DFT results

compound & symmetry & case & method & remark & result & experiment \\
\hline
V4Co5As5 & I-4 & at 600 K & DFT (r2SCAN) & - & lattice thermal conductivity within one 100 nm grain (a) 5.5 W/(m K); lattice thermal conductivity within one 100 nm grain (b) 5.5 W/(m K); lattice thermal conductivity within one 100 nm grain (c) 6.1 W/(m K) & - \\
La2GaBi4 & P-4m2 & - & r²SCAN+rVV10 & - & states at the Fermi level 0.30 per eV per atom & - \\
WSiO5 & Cc, #9 & - & DFT (r2SCAN) & - & density 5.46 g/cm³; energy above competing phases 46 meV/atom; cohesive energy 6.40 eV/atom & - \\
Zn3BeTe4 & P-43m & Cr on Zn's site, in the growth that favours it most & r²SCAN+rVV10 with HSE06 band edges & - & formation energy with Fermi level in mid gap 0.92 eV & - \\
Sr3Al4 & Immm, #71 & - & DFT (r2SCAN) & - & shear modulus 22.5 GPa; Young's modulus 55.3 GPa; Poisson ratio 0.23; density 2.80 g/cm³; hydrostatic bulk modulus 33.6 GPa; universal anisotropy index 0.42 & - \\
FePd8 & I4/mmm, #139 & - & DFT (PBEsol) & - & phonon-limited resistivity at 300 K along the best direction 5.65 μΩ cm & - \\
Au2SnP2 & Cmcm, #63 & - & DFT (r2SCAN) & - & plasma frequency 5.13 eV; rms Fermi velocity 7.85 ×10⁵ m/s; resistivity times mean free path 15.8 ×10⁻¹⁶ Ω m²; lowest plasma frequency 5.04 eV; highest plasma frequency 5.26 eV; resistivity times mean free path along best axis 13.9 ×10⁻¹⁶ Ω m² & - \\
Sc3AlN4 & P2/m & - & DFT (r2SCAN) & - & volume 11 Å³ per atom & - \\
Ca7LaCo8N8 & P-4m2, #115 & - & DFT (r2SCAN) & - & density 4.59 g/cm³; energy above competing phases 24 meV/atom; cohesive energy 4.67 eV/atom; states at Fermi level 0.28 per eV per atom & - \\
LaAuSi & P63/mmc, #194 & neutral La_i, 24 atoms/cell & r²SCAN+SOC & - & density of states within about 0.4 eV of the Fermi level 0.446 states/eV per atom & - \\
BaYCoMnO5 & Cm, #8 & - & r²SCAN+U & - & mean phonon frequency 276 cm-1; Debye temperature of the mean phonon frequency 530 K; widest phonon gap 0 cm-1; zero point energy 51.4 meV/atom; isochoric specific heat at 298 K 0.451 J/(g K) & - \\
SiH3F & P21/c, #14 & applied [001]–[010] shear of +1.5% & DD-r²SCANH & - & computed smallest direct gap 10.53 eV & - \\
Co2WAl & P4/mmm, #123 & - & DFT (r2SCAN) & - & absorption of a small sphere in water (400 to 700 nm) 11 μm²/μm³; absorption of a small sphere in water (700 to 1350 nm) 4.5 μm²/μm³ & - \\
Ti2NbO6 & P-31m, #162 & - & r²SCAN+U & - & electron density of states mass 2.1 m_e; effective density of conduction states at 300 K 7.9e+19 per cm³; distance to the next conduction band of its spin 0.22 eV; hole mass 3.7 m_e; hole density of states mass 6.5 m_e; effective density of valence states at 300 K 4.1e+20 per cm³ & - \\
Ba2Sc2O5 & C2/m, #12 & lattice parameters set to Sr2Sc2O5 values & TASK & - & computed band gap 4.6 eV & - \\
Hf3CoBi & P21/m & - & DFT (r2SCAN) & - & wavelength (dip in reflectance) 390 nm; reflectance (dip in reflectance) 44 % & - \\
MgAg12Zn6 & R-3, #148 & - & DFT (r2SCAN) & - & field gradient Vzz (Mg) 0.00 ×10²¹ V/m²; field gradient Vzz (Zn) -0.89 ×10²¹ V/m²; field gradient's asymmetry (Zn) 0.55; quadrupole coupling size (Zn) 2.61 MHz; highest NQR line (Zn) 0.744 MHz & - \\
Au2PtAl & P4mm & - & DFT (r2SCAN) & - & mean interband ε2 from 800 to 2500 nm 38 & - \\
BaZrTeO6 & P-31c, #163 & - & G0W0 from r²SCAN & - & computed excess of the least direct gap over the band gap by G0W0, before the exciton 0.00 eV & - \\
La(CO3)F & P-62m, #189 & Va_F, 1a site at (0, 0, 0) & r²SCAN with HSE06 band edges & The perfect crystal gains by a distortion that a defect or a carrier set off in another calculation, so it is probably unstable at 0 K, and these numbers are for the undistorted form; From another starting structure this defect rearranged the whole cell, so a lower form exists, its energies are upper limits, and its levels may be wrong & zero phonon line (hole capture at charge 0) 4.78 eV; relaxation energy (hole capture at charge 0) 1.29 eV; mean phonon energy (hole capture at charge 0) 61 meV; lower bound on the Huang Rhys factor (hole capture at charge 0) 21.2; classical barrier to nonradiative capture (hole capture at charge 0) 2.37 eV; emission peak if radiative (hole capture at charge 0) 3.50 eV & - \\
Fm-3m Pt(111) on Pnma TiSi(001) & - & - & r²SCAN+rVV10 & - & work of separation 4.89 J/m²; shortest distance across 2.24 Å; contact potential 1.87 eV & - \\
KH2PO3S & Cm, #8 & - & MACE-MPA-0 (machine-learned potential) & - & volume 15 Å³ per atom & volume 14.40 Å³/atom (293 K, diffraction) \\
BaGeSb & P-6m2, #187 & - & r²SCAN+rVV10 & - & field gradient Vzz (Ba) 0.18 ×10²¹ V/m²; field gradient's asymmetry (Ba) 0.00; quadrupole coupling size (Ba) 1.04 MHz; highest NQR line (Ba) 0.521 MHz; field gradient Vzz (Ge) -12.3 ×10²¹ V/m²; field gradient's asymmetry (Ge) 0.00 & - \\
NpCu4Al8 & I4/mmm, #139 & (1 0 1) surface, NpCu2Al2 termination above Al & DFT (r2SCAN) & - & work function 4.0 eV & - \\
ordered InAs0.75P0.25 & Pmm2, #25 & P_i, in the growth limit that most favours this defect & r²SCAN+rVV10 with HSE06 band edges & - & formation energy with Fermi level in mid gap 2.58 eV & - \\
Ba2YWO6 & C2/m, #12 & - & r²SCAN+U & - & energy above hull 0.0 meV/atom; density 7.15 g/cm³ & - \\
Zr6AuSn2 & P-62m, #189 & - & r²SCAN+rVV10 & - & volume 22 Å³ per atom & - \\
C6H8Na2O11S2 & P-1, #2 & - & hybrid DFT (HSE06) & - & computed band gap 4.3 eV & - \\
LaNi2Zn9 & I41/amd, #141 & - & DFT (r2SCAN) & - & reflectance (450 nm) 60 %; reflectance (550 nm) 62 %; reflectance (633 nm) 60 %; reflectance (650 nm) 60 % & - \\
CuCo4InSe8 & F-43m, #216 & evaluated at temperature T = 300 K & DFT (r2SCAN) & - & frequency below which heat is carried (50%) 45 cm-1; frequency below which heat is carried (90%) 112 cm-1 & - \\
Na3TiCl6 & P21/c, #14 & - & r²SCAN+U and HSE06 & - & static permittivity 9 & - \\
Y3BiSb2 & P-3m1, #164 & - & r²SCAN+rVV10 & - & elastic constant (C11) 114 GPa; elastic constant (C12) 32.1 GPa; elastic constant (C13) 46.1 GPa; elastic constant (C33) 100 GPa; elastic constant (C44) 54.7 GPa; elastic constant (C14) 19.7 GPa & - \\